Simulation summary

Formula	Space group	System	Theory	Remark	Result	lab value
MnSb<sub>2</sub>(001) surface	Pa-3	6.5 Å film	DFT-PBEsol	-	average DOS within approximately ±0.2 eV of the Fermi level 0.697 states/eV per atom; spin polarization near E<sub>F</sub> -43.65 %; maximum spin magnetic moment on a single atom 2.668 μB	-
CaMgBi	I4/mmm	-	r²SCAN+rVV10	-	modulus of the magnesium nuclear quadrupole coupling e²Qq/h 3.28 MHz; highest zero-field quadrupole resonance frequency of the Mg nuclei 0.984 MHz; electric field gradient V<sub>zz</sub> at Bi 13.5 ×10²¹ V/m²; EFG asymmetry parameter η at the Bi site 0.00; modulus of the bismuth nuclear quadrupole coupling e²Qq/h 138 MHz; highest zero-field quadrupole resonance frequency of the Bi nuclei 22.9 MHz	-
glassy Al<sub>0.4286</sub>O<sub>0.4286</sub>N<sub>0.1429</sub>	-	N<sub>i</sub>	DFT-HSE06	this method failed its lab check in oxides; a learned potential made the glass	site-to-site standard deviation of the ε(-1/-3) transition level relative to the valence band maximum 0.50 eV; site-to-site standard deviation of the ε(0/-3) transition level relative to the valence band maximum 0.33 eV	-
ordered Hf<sub>0.25</sub>Zr<sub>0.75</sub>Mo<sub>2</sub>	R3m	-	DFT-r2SCAN	-	electric field gradient V<sub>zz</sub> at Hf -0.11 ×10²¹ V/m²; EFG asymmetry parameter η at the Hf site 0.00; modulus of the hafnium nuclear quadrupole coupling e²Qq/h 9.11 MHz; highest zero-field quadrupole resonance frequency of the Hf nuclei 1.95 MHz	-
Ru3As2	C2/m	-	r²SCAN+rVV10	-	atomic volume 14.6 A^3/atom	-
stannite Cu<sub>2</sub>ZnSiSe<sub>4</sub>	-	-	DFT-r2SCAN	-	rigidity modulus 31 GPa; Young's modulus 82 GPa	-
Tl<sub>2</sub>Pb<sub>2</sub>Ge<sub>2</sub>O<sub>7</sub>	P-3m1	-	DFT-r2SCAN	-	r2SCAN E<sub>g</sub> w/o SOC 2.93 eV	-
Al<sub>2</sub>TiO<sub>5</sub>	Cmc2<sub>1</sub>	at 300 K	DFT-r2SCAN	-	κ<sub>L</sub>,a 5.1 W/mK; κ<sub>L</sub>,b 7.1 W/mK; κ<sub>lat</sub> (c axis) 7.6 W/mK	Al2TiO5 (Cmcm): thermal conductivity = 2 W/(m K); Al2TiO5 (tialite, Cmcm): thermal conductivity = 2 W/(m K) (ceramic, sintered at 1500 C, density only 2.9-3.0 g/cm3)
AgTaO3	R3c	holes	r²SCAN + spin-orbit coupling	-	peak relaxation-time-normalized power factor at 300 K 27 ×10¹⁰ W/(m K² s); peak relaxation-time-normalized power factor at 600 K 30 ×10¹⁰ W/(m K² s); peak relaxation-time-normalized power factor at 900 K 29 ×10¹⁰ W/(m K² s)	-
Fr<sub>5</sub>H<sub>3</sub>Br<sub>2</sub>	C2/m	-	r²SCAN+rVV10	-	distance to the convex hull 34 meV per atom; density 5.31 g/cc; SOC-corrected formation energy -0.902 eV per atom	-
AgAuIn<sub>2</sub>O<sub>4</sub>	P-6m2	hole-type charge carriers	HSE06 + spin-orbit coupling	-	thermopower S with 1e+18 carriers/cm³ at 900 K -45 μV K⁻¹; thermopower S with 1e+19 carriers/cm³ at 900 K 283 μV K⁻¹; thermopower S with 1e+20 carriers/cm³ at 900 K 368 μV K⁻¹; thermopower S with 1e+21 carriers/cm³ at 900 K 173 μV K⁻¹	-
LaYInAl	Imm2	-	DFT-HSE06	-	atomic volume 27.1 A^3/atom	-
VNi<sub>2</sub>Ga	Fm-3m	-	DFT-HSE06	-	average DOS within approximately ±0.2 eV of the Fermi level 0.450 states/eV per atom; avg. Fermi velocity v<sub>F</sub> 4.444 10⁵ m/s	-
YGa<sub>2</sub>Sn<sub>2</sub>	Cmcm	-	DFT-r2SCAN	-	Y 4d projected DOS at the Fermi level (states/eV per Y atom) 0.48; Ga 4s projected DOS at the Fermi level (states/eV per Ga atom) 0.096; Ga 4p projected DOS at the Fermi level (states/eV per Ga atom) 0.22; Sn 5s projected DOS at the Fermi level (states/eV per Sn atom) 0.069; Sn 5p projected DOS at the Fermi level (states/eV per Sn atom) 0.31	-
TlGaTe<sub>2</sub>	I4/mcm	-	PBEsol, at 300 K with vibrations	-	finite-temperature volume V at 300 K (DFT-PBEsol, vibrations included) 30.25 A^3/atom	volume = 30.48 Å³/atom (diffraction)
Hf<sub>2</sub>Rh<sub>2</sub>Sn	P4/mbm	-	DFT-r2SCAN	-	σ<sub>abs</sub>/V for a small spherical nanoparticle in water at λ = 400–700 nm 12 μm²/μm³; σ<sub>abs</sub>/V for a small spherical nanoparticle in water at λ = 700–1350 nm 4.6 μm²/μm³	-